{"formula": "rhombohedral CaF6Ge", "sg": "R-3, No. 148", "xc": "an estimate of Ce³⁺'s light (PBEsol ΔSCF and a learned potential's force constants, scaled to measurement)", "estimated Eem (Ce³⁺, 5d→4f) [eV]": 4.38}